Computed values

Within N12, AuPdSn (F-43m) is found to have a lowest zone-centre optic mode frequency (negative when imaginary) of 107.4 cm^-1.
Within GGA-PBEsol, ordered Sc0.5Al0.5N (P4/mmm, tetragonal) ((001) biaxial strain, ε = +1.2%) is found to have a lowest zone-centre optic mode frequency (negative when imaginary) of 139.8 cm^-1.
Within r²SCAN, MgSiO3 post-perovskite (+2% strain along [010], no Poisson relaxation) is found to have a lowest zone-centre optic mode frequency (negative when imaginary) of 183.3 cm^-1, an ε∞ (isotropic average) of 3.193 and an isotropically averaged refractive index n(λ → ∞) of 1.787. Measurements on unstrained MgSiO3 (Pbca) find an electronic permittivity of 2.69 (along b, 60 K, polarised infrared reflectance). Measurements on unstrained MgSiO3 (clinoenstatite, P21/c) find a refractive index of 1.66 (at 589 nm).
GaHf2N (R3m, rhombohedral) was studied in HSE, where its lowest zone-centre optic mode frequency (negative when imaginary) equals 107.0 cm^-1.
Within GGA-PBEsol, ordered Hg0.6Zn0.4Se (R3m, rhombohedral) is found to have a lowest zone-centre optic mode frequency (negative when imaginary) of 18.88 cm^-1, an average κL at 300 K of 0.875 W/m-K, a lattice thermal conductivity perpendicular to the c axis at 300 K of 1.095 W/m-K and an isotopically pure lattice thermal conductivity κ_pure at 300 K, averaged over x, y and z of 0.886 W/m-K.
Within r²SCAN, Al3P2Sb (P3m1, trigonal) (uniaxial strain ∥ [11-20]: -2.4%) is found to have a lowest zone-centre optic mode frequency (negative when imaginary) of 64.50 cm^-1, an average κL at 300 K of 34.29 W/m-K, a lattice thermal conductivity perpendicular to the c axis at 300 K of 41.98 W/m-K, a phonon thermal conductivity along the c-axis at 300 K of 18.90 W/m-K and an isotopically pure lattice thermal conductivity κ_pure at 300 K, averaged over x, y and z of 34.77 W/m-K.
ZrPt2SSe5 (P3m1) (+1.5% uniaxial strain along [0001]) was studied in r2SCAN+D3(BJ), where its lowest zone-centre optic mode frequency (negative when imaginary) equals 22.86 cm^-1.
Pt3Ge (Pm-3m) (on the lattice of Ni3Ge) was studied in HSE, where its lowest zone-centre optic mode frequency (negative when imaginary) equals 183.8 cm^-1.
Ag2CO3 (P21/m, monoclinic) was studied in CAM-B3LYP (remark: doubtful: it relaxed to a cell whose proportions differ from the given one's by over 8%), where its lowest zone-centre optic mode frequency (negative when imaginary) equals 21.53 cm^-1.
Within rVV10, 2H-TaSe2 (+1.6% strain along [1-100], no Poisson relaxation) is found to have a lowest zone-centre optic mode frequency (negative when imaginary) of 15.05 cm^-1.
Ti4W (C2/m, monoclinic) was studied in MACE-MPA-0 (machine-learned potential), where its lowest zone-centre optic mode frequency (negative when imaginary) equals 89.92 cm^-1.
Within GGA-PBEsol, SnHfS2 (R-3m, rhombohedral) is found to have a lowest zone-centre optic mode frequency (negative when imaginary) of 29.76 cm^-1.
Within r²SCAN, SnSi5C6 (P3m1, trigonal) ((0001) biaxial strain, ε = -0.8%) is found to have a lowest zone-centre optic mode frequency (negative when imaginary) of 96.77 cm^-1, an average κL at 300 K of 164.2 W/m-K, a lattice thermal conductivity perpendicular to the c axis at 300 K of 214.3 W/m-K and an isotopically pure lattice thermal conductivity κ_pure at 300 K, averaged over x, y and z of 205.6 W/m-K.
Within r²SCAN, WSnCu6Se4S4 (Imm2, orthorhombic) ((010) biaxial strain, ε = +0.8%) is found to have a lowest zone-centre optic mode frequency (negative when imaginary) of 49.54 cm^-1.
Within HSE, RuAlAs (P4/nmm, tetragonal) is found to have a lowest zone-centre optic mode frequency (negative when imaginary) of 96.76 cm^-1.
ordered Ta0.25Nb0.75S2 (C2/m, monoclinic) was studied in HSE06+D3(BJ), where its lowest zone-centre optic mode frequency (negative when imaginary) equals 105.8 cm^-1.
Within HSE, Os3Ti2P2 (R3m, rhombohedral) is found to have a lowest zone-centre optic mode frequency (negative when imaginary) of 114.4 cm^-1.
Al2MgHf (P4/mmm, tetragonal) was studied in HSE, where its lowest zone-centre optic mode frequency (negative when imaginary) equals 201.2 cm^-1.
NaGeCl3 (R3c, rhombohedral) (under biaxial strain of +2.25% in the (0001) plane, other dimensions fixed) was studied in r²SCAN, where its lowest zone-centre optic mode frequency (negative when imaginary) equals 37.23 cm^-1, its ε∞ (isotropic average) equals 2.578, its isotropically averaged refractive index n(λ → ∞) equals 1.606 and its optical birefringence (extraordinary minus ordinary) equals -0.039.
cubic Li3Sb (strained +2.4% in shear between [110] and [001]) was studied in optPBE-vdW, where its lowest zone-centre optic mode frequency (negative when imaginary) equals 151.4 cm^-1.
Within PET-OMAD-S (machine-learned potential), LiO8 (Cm, monoclinic) (at 1.5 GPa) is found to have a lowest zone-centre optic mode frequency (negative when imaginary) of -68.81 cm^-1.
Within PET-OMat-S (machine-learned potential), Ga2Au2Ba (I4/mmm, tetragonal) is found to have a lowest zone-centre optic mode frequency (negative when imaginary) of 53.22 cm^-1.
BaMgInSn2 (I-4m2) was studied in LDA, where its lowest zone-centre optic mode frequency (negative when imaginary) equals 46.25 cm^-1.
Within PET-OMat-S (machine-learned potential), CuPtW (P4/nmm, tetragonal) is found to have a lowest zone-centre optic mode frequency (negative when imaginary) of 43.83 cm^-1.
Within r²SCAN, PdV (Pmma, orthorhombic) (+1.5% strain along [100], no Poisson relaxation) is found to have a lowest zone-centre optic mode frequency (negative when imaginary) of 33.29 cm^-1.
Within HSE, ordered Hg0.25Zn0.5Cd0.25Te (Pm, monoclinic) is found to have a lowest zone-centre optic mode frequency (negative when imaginary) of 28.79 cm^-1.
Within GGA-PBEsol, rhombohedral TiBaO3 ((10-10) biaxial strain, ε = +2%) is found to have a lowest zone-centre optic mode frequency (negative when imaginary) of 148.9 cm^-1, an average κL at 300 K of 5.615 W/m-K, a lattice thermal conductivity perpendicular to the c axis at 300 K of 5.868 W/m-K, a phonon thermal conductivity along the c-axis at 300 K of 5.111 W/m-K and an isotopically pure lattice thermal conductivity κ_pure at 300 K, averaged over x, y and z of 5.635 W/m-K. When unstrained TiBaO3 (P4mm) is measured, the thermal conductivity is 0.048 W/(cm K) (polycrystal, 300 K), the thermal conductivity is 4.2 W/(m K) (single crystal, in the basal plane, 295 K, scanning thermal microscopy) and the thermal conductivity is 4 W/(m K) (along c, 300 K, steady state).
L12 Mn3Ge (Pm-3m, cubic) (under biaxial strain of +2% in the (001) plane, other dimensions fixed) was studied in HSE (remark: doubtful), where its lowest zone-centre optic mode frequency (negative when imaginary) equals 139.7 cm^-1.
ZnLi2GeTe4 (I-4, tetragonal) was studied in PET-OMat-S (machine-learned potential), where its lowest zone-centre optic mode frequency (negative when imaginary) equals 42.56 cm^-1.
TiVGeSi3 (C2) was studied in GGA-PBEsol, where its lowest zone-centre optic mode frequency (negative when imaginary) equals 152.5 cm^-1, its λep equals 0.198 and its electronic mean free path ℓ at 300 K equals 14.42 nm.
CrTa5 (P4/mmm, tetragonal) was studied in r²SCAN, where its lowest zone-centre optic mode frequency (negative when imaginary) equals 40.46 cm^-1.
Within HSE, Ag2LaSrSb2 (P-3m1, trigonal) is found to have a lowest zone-centre optic mode frequency (negative when imaginary) of 59.55 cm^-1.